Calculated properties

Au2Sb (C2/m)
functional: DFT-r2SCAN
interband ε2 (0.5 eV): 81
interband ε2 (0.75 eV): 83
interband ε2 (1 eV): 66
interband ε2 (1.25 eV): 41
interband ε2 (1.5 eV): 30
interband ε2 (2 eV): 21

ZnSe (zinc monoselenide), vacancy on the Se sublattice (V_Se), under the most favorable growth conditions for the defect
functional: r2SCAN with HSE06 band edges
remark: further charges may be stable
formation energy with Fermi level in mid gap: 1.95 eV

Nb5Au (Cmmm)
functional: DFT-r2SCAN
remark: metallic, and in good metals electrons carry most of the heat
bulk over shear modulus: 2.94
longitudinal sound speed: 5.11 km/s
transverse sound speed: 2.47 km/s
mean sound speed: 2.78 km/s
Debye temperature: 317 K
minimum lattice thermal conductivity: 0.82 W/(m K)

MnInBrCl2 (P21/m)
functional: r2SCAN+U+rVV10
net magnetic moment: 0.0 μB per atom

CaGeP2 (C2/c)
functional: DFT-r2SCAN
nearest neighbours (Ge–P): 2.30 Å
nearest neighbours (Ca–P): 2.88 Å

CaFeSi2O6 hedenbergite
functional: DFT-PBE
formation energy: -2.5 eV per atom
experiment: formation enthalpy = -2840 kJ/mol, or -2.943 eV/atom (298.15 K, critical compilation of experimental data)

AuF (gold monofluoride) (P21/m)
functional: r2SCAN+rVV10
states at the Fermi level per eV per atom of its element (Au 5d): 0.066
states at the Fermi level per eV per atom of its element (F 2p): 0.021

LiBi(CO3)2 (R-3)
functional: DFT-r2SCAN
volume: 11 Å³ per atom

SrPtSi (P213)
functional: r2SCAN + SOC
remark: The undoped crystal's own electrons and holes change the coefficient by 10 μV/K or more up to 10²¹ per cm³ at 300 K, up to 10²¹ at 600 K and up to 10²¹ at 900 K, and the second set's often at heavier doping and lower temperature too. Those values hang on the overlap, and on giving electrons and holes the same relaxation time. HSE06 gives these bands no gap
undoped Seebeck coefficient with scattering by density of states (300 K): -1 μV/K
undoped Seebeck coefficient with scattering by density of states (600 K): -1 μV/K
undoped Seebeck coefficient with scattering by density of states (900 K): 0 μV/K

La6MgZn2 (Immm)
functional: DFT-r2SCAN
formation energy: -0.1 eV per atom

Rb2Ga2As2O (C2/m)
functional: MACE-MPA-0 (machine-learned potential)
formation energy: -0.9 eV per atom

SmNi2P2 (I4/mmm)
functional: DFT-r2SCAN
unscreened plasma energy of free electrons: 4.42 eV
least unscreened plasma energy over polarisations: 4.17 eV
lowest plasmon: 18.23 eV
sunlight absorbed by an opaque piece: 48 %
daylight through a 10 nm film: 32 %
width of hyperbolic range: 0.00 eV